Computed values

crystal  space group  theory  mean atomic volume [Å³/atom]  expt.
hexagonal VNbC2  P-6m2, No. 187  AM05  11.7  -
monoclinic Lu2YPt2  P21/m, No. 11  r²SCAN  24.4  -
monoclinic Li2CrO3  C2/c, No. 15  r2SCAN+U  9.9  -
HgPtS2  P21/c  r2SCAN+rVV10  20.6  -
rhombohedral Hg2Sn3S8  R-3m, No. 166  r2SCAN+rVV10  23.3  -
hexagonal NaNbO2  P63/mmc, No. 194  HSE06  10.8  volume 11.01 Å³/atom (diffraction)
LiAu2Al  Fm-3m  r²SCAN  15.2  -
hexagonal NpAu2  P6/mmm, No. 191  r²SCAN  22.5  -